DFT results

When strontium dibromide (#62) is calculated with r2SCAN+rVV10, the energy of formation is -2.36 eV/atom. When SrBr2 (P4/n) is measured, the formation enthalpy is -715.9 kJ/mol (298 K).
We ran r2SCAN on fcc copper and found that its volume is 11.5 Å³/atom. Experiment gives it a volume of 11.58 Å³/atom (diffraction).